{"compound": "TaSb₃O₈", "space_group": "P1, #1", "method": "r2SCAN", "hull distance [meV per atom]": 1, "energy of cohesion [eV atom⁻¹]": 5.15, "D_calc [g/cm^3]": 7.01, "energy of formation including the spin-orbit interaction [eV atom⁻¹]": -1.948}
{"compound": "Hf₂RhIrAs₂", "space_group": "Pm, #6", "system": "vacant Rh site, site 1a at 0.19 0 0.56, in the growth that favours it most", "method": "r²SCAN with HSE06 band edges", "E_form at the VBM (q = +1) [eV]": 0.62, "E_form at the VBM (q = 0) [eV]": 1.18}
{"compound": "FrLaNb₂O₇", "space_group": "P4/mmm, #123", "method": "r2SCAN", "lanthanum 5d occupation number per atom": 1.1, "centre of gravity of the occupied La 5d states with respect to the top of the valence band [eV]": -2.74, "lanthanum 4f occupation number per atom": 0.2, "centre of gravity of the occupied La 4f states with respect to the top of the valence band [eV]": -1.65, "niobium 4d occupation number per atom": 2.5, "centre of gravity of the occupied Nb 4d states with respect to the top of the valence band [eV]": -3.77}
{"compound": "Ca₃MgNi₈", "space_group": "R3m, #160", "method": "r2SCAN", "magnetization [T]": 0.12, "Fermi-level spin polarization [%]": -38}
{"compound": "Ba(N₃)Cl", "space_group": "P2₁/m, #11", "method": "r2SCAN", "bulk modulus B [GPa]": 38}
{"compound": "Ti₅VZn₄", "space_group": "P4/mmm, #123", "method": "r2SCAN", "titanium 3d occupation number per atom": 3.1, "occupied Ti 3d band center relative to the Fermi level [eV]": -1.38, "vanadium 3d occupation number per atom": 3.9, "occupied V 3d band center relative to the Fermi level [eV]": -1.71, "zinc 3d occupation number per atom": 9.9, "occupied Zn 3d band center relative to the Fermi level [eV]": -7.27}
{"compound": "Ti₃NbC₂As₂", "space_group": "P3m1, #156", "method": "r2SCAN", "remark": "metallic, and in good metals electrons carry most of the heat", "bulk modulus divided by modulus of rigidity": 1.91, "longitudinal sound velocity [km s⁻¹]": 7.14, "transverse wave speed c_T [km s⁻¹]": 3.96, "Debye sound velocity v_D [km s⁻¹]": 4.41, "Debye characteristic temperature [K]": 552, "minimum lattice contribution to the thermal conductivity [W m-1 K-1]": 1.5}
{"compound": "Al3InP4S12Se4", "space_group": "P1", "method": "r2SCAN", "D_calc [g/cm^3]": 2.904, "average nearest-neighbor distance ⟨d_NN⟩ [Å]": 2.122, "lattice parameter a [Å]": 8.090, "cell length b [Å]": 8.921, "c-axis length [Å]": 10.01, "mean distance between the indium site and the 4 closest atoms [Å]": 2.513}
{"compound": "Ta7In", "space_group": "Fm-3m", "system": "on the lattice of Zr7In", "method": "r2SCAN", "remark": "doubtful: the average over energy may be far from the value at the Fermi level itself, and can even change the other way", "electronic DOS in a window of about ±0.2 eV centered on the Fermi energy [states/eV per atom]": 1.259}
{"compound": "K₂LaCeS₄", "space_group": "P2/m, #10", "method": "HSE06", "calculated VBM–CBM gap [eV]": 3.01}
{"compound": "ZrGe3O8", "space_group": "C2/m", "method": "MACE-MPA-0 (machine-learned potential)", "V/N [Å^3/atom]": 10.6}
{"compound": "AgZn₅", "space_group": "I4/mcm, #140", "method": "PBEsol", "V/N [Å^3/atom]": 15.9}
{"compound": "TiAuGa", "space_group": "F-43m", "method": "r2SCAN", "powder SHG coefficient [pm/V]": 9.87, "largest nonlinear optical coefficient d with fundamental and second harmonic polarised in the same direction [pm/V]": 13.5, "n": 4.725, "Miller coefficient [pm/V]": 0.001}
{"compound": "Rh₂AlB₂", "space_group": "I4/mmm, #139", "method": "MACE-MPA-0 (machine-learned potential)", "min. optical phonon freq. at Γ (imag. as negative) [1/cm]": 117.8}
{"compound": "Fm-3m Al(110) on R-3 Ba2BiSbO6(10-14), fit 2", "method": "r²SCAN+rVV10 with HSE06 band edges", "remark": "this method failed a lab check: a barrier's change between two metals on one substrate", "n-SBH [eV]": 0.855, "p-SBH [eV]": 1.85}
{"compound": "Ba2CuAu6Sn", "space_group": "C2/m", "method": "r2SCAN", "absorption cross section per unit volume of a small sphere in water from 400 to 700 nm [μm²/μm³]": 27, "absorption cross section per unit volume of a small sphere in water from 700 to 1350 nm [μm²/μm³]": 6.1}
{"compound": "BGSe (BaGa₄Se₇)", "space_group": "Pc, #7", "experimental value": "a = 7.625, b = 6.511, c = 14.702 Å (X-ray diffraction, on the paper's own axes)", "method": "revPBE", "lattice parameter a [Å]": 7.849, "cell length b [Å]": 6.779, "c-axis length [Å]": 15.329, "β [deg]": 120.74}
{"compound": "TiRu₃Al₂", "space_group": "Cmmm, #65", "method": "BEEF-vdW", "formation energy per atom [eV atom⁻¹]": -0.73}
{"compound": "Nb₂Ir₂Au", "space_group": "P4/mbm, #127", "method": "r2SCAN", "calculated VBM–CBM gap [eV]": 0.00}
{"compound": "Nb₂Ge", "space_group": "I4/mcm, #140", "method": "r²SCAN+SOC", "remark": "doubtful: it includes the strain energy of another functional's geometry", "formation energy per atom [eV atom⁻¹]": -0.43}
{"compound": "Rb₃ScNb₂O₈", "space_group": "P-3m1, #164", "method": "r2SCAN", "nearest-neighbour bond length d(Nb–O) [Å]": 1.79, "nearest-neighbour bond length d(Sc–O) [Å]": 2.13, "nearest-neighbour bond length d(Rb–O) [Å]": 2.67}
{"compound": "stannite Ag₂CdGeSe₄", "space_group": "I-42m, #121", "method": "HSE06", "formation energy per atom [eV atom⁻¹]": -0.41}
{"compound": "TiV₂C₂", "space_group": "Immm, #71", "method": "r2SCAN", "interband ε_2 at 0.5 eV": 42, "interband ε_2 at 0.75 eV": 34, "interband ε_2 at 1 eV": 30, "interband ε_2 at 1.25 eV": 26, "interband ε_2 at 1.5 eV": 23, "interband ε_2 at 2 eV": 22}
{"compound": "Li₃Tl", "space_group": "Fm-3m, #225", "system": "at 4.5 GPa", "method": "rVV10", "min. optical phonon freq. at Γ (imag. as negative) [1/cm]": 219.7}